Computed values

ZnInGaS4 [I-4], at 600 K; r²SCAN; lattice thermal conductivity (a) 4.1 W/(m K); lattice thermal conductivity (b) 4.1 W/(m K); lattice thermal conductivity (c) 5.4 W/(m K)
hexagonal NdPO4, at 300 K; r²SCAN; lattice thermal conductivity (a) 3.8 W/(m K); lattice thermal conductivity (b) 3.8 W/(m K); lattice thermal conductivity (c) 6.2 W/(m K) [lab value: NdPO4 (P21/c): thermal conductivity = 4.4 W/(m K) (polycrystal, 323 K)]
OsSr2H6 [Fm-3m, no. 225], at 300 K; r²SCAN; lattice thermal conductivity 14 W/(m K); isotopically pure lattice thermal conductivity 14 W/(m K); lattice thermal conductivity in 100 nm grains 8.6 W/(m K); isochoric heat capacity 1.69 MJ/(m³ K)
AlN [F-43m, no. 216], at 600 K; r²SCAN; lattice thermal conductivity 120 W/(m K); isotopically pure lattice thermal conductivity 120 W/(m K); lattice thermal conductivity in 100 nm grains 73 W/(m K); lattice thermal diffusivity 36 mm²/s; isochoric heat capacity 3.43 MJ/(m³ K); heat capacity weighted anharmonic linewidth percent of frequency 0.49
Ba3Sb2S7 [C2/c, no. 15], at 600 K; r²SCAN+rVV10; lattice thermal conductivity (a) 0.63 W/(m K); lattice thermal conductivity (b) 0.63 W/(m K); lattice thermal conductivity (c) 0.65 W/(m K)
MnCrVSe4 [Cm], at 300 K; r²SCAN (remark: metallic, and in good metals electrons carry most of the heat; the lattice part leaves out scattering by electrons, so may be too high); lattice thermal conductivity (a) 3.0 W/(m K); lattice thermal conductivity (b) 3.8 W/(m K); lattice thermal conductivity (c) 2.6 W/(m K)
TaCu3Se3S [R3m, no. 160], at 600 K; r²SCAN; lattice thermal conductivity 2.4 W/(m K); isotopically pure lattice thermal conductivity 2.4 W/(m K); lattice thermal conductivity in 100 nm grains 1.5 W/(m K); lattice thermal diffusivity 1.3 mm²/s; isochoric heat capacity 1.83 MJ/(m³ K); heat capacity weighted anharmonic linewidth percent of frequency 5.5
V2Ni2O7 [P21/c, no. 14], at 600 K; r²SCAN+U; lattice thermal conductivity 4.2 W/(m K); isotopically pure lattice thermal conductivity 4.2 W/(m K); lattice thermal conductivity in 100 nm grains 3.1 W/(m K); lattice thermal diffusivity 1.3 mm²/s; isochoric heat capacity 3.31 MJ/(m³ K); heat capacity weighted anharmonic linewidth percent of frequency 3.3
NaErPO4F [C2/m, no. 12], at 300 K; r²SCAN; lattice thermal conductivity 2.0 W/(m K); isotopically pure lattice thermal conductivity 2.0 W/(m K); lattice thermal conductivity in 100 nm grains 1.7 W/(m K); lattice thermal diffusivity 0.78 mm²/s; isochoric heat capacity 2.57 MJ/(m³ K); heat capacity weighted anharmonic linewidth percent of frequency 4.8
Ga2MnTe3S [P1, no. 1], at 600 K; r²SCAN+rVV10; lattice thermal conductivity 2.4 W/(m K); isotopically pure lattice thermal conductivity 2.4 W/(m K); lattice thermal conductivity in 100 nm grains 1.5 W/(m K); lattice thermal diffusivity 1.7 mm²/s; isochoric heat capacity 1.43 MJ/(m³ K); heat capacity weighted anharmonic linewidth percent of frequency 2.8
MnCo3MgO8 [C2, no. 5], at 300 K; r²SCAN+U; lattice thermal conductivity 24 W/(m K); isotopically pure lattice thermal conductivity 24 W/(m K); lattice thermal conductivity in 100 nm grains 15 W/(m K); lattice thermal diffusivity 8.6 mm²/s; isochoric heat capacity 2.78 MJ/(m³ K); heat capacity weighted anharmonic linewidth percent of frequency 0.78
half-Heusler NiHoSb, at 300 K; r²SCAN; lattice thermal conductivity 9.9 W/(m K); isotopically pure lattice thermal conductivity 10 W/(m K); lattice thermal conductivity in 100 nm grains 6.6 W/(m K); lattice thermal diffusivity 5.1 mm²/s; isochoric heat capacity 1.92 MJ/(m³ K); heat capacity weighted anharmonic linewidth percent of frequency 0.97
W2Gd2O9 [P21/c, no. 14], at 300 K; r²SCAN; lattice thermal conductivity (a) 3.5 W/(m K); lattice thermal conductivity (b) 1.7 W/(m K); lattice thermal conductivity (c) 2.9 W/(m K)
Na2UTeO7 [Ama2], at 300 K; r²SCAN; lattice thermal conductivity (a) 1.8 W/(m K); lattice thermal conductivity (b) 1.5 W/(m K); lattice thermal conductivity (c) 1.1 W/(m K)
Ca4Sb2Te [I-42d, no. 122], at 300 K; r²SCAN+rVV10; lattice thermal conductivity (a) 1.7 W/(m K); lattice thermal conductivity (b) 1.7 W/(m K); lattice thermal conductivity (c) 1.9 W/(m K)
CuSeO4 [C2/c, no. 15], at 600 K; r²SCAN; lattice thermal conductivity (a) 3.9 W/(m K); lattice thermal conductivity (b) 1.3 W/(m K); lattice thermal conductivity (c) 2.9 W/(m K)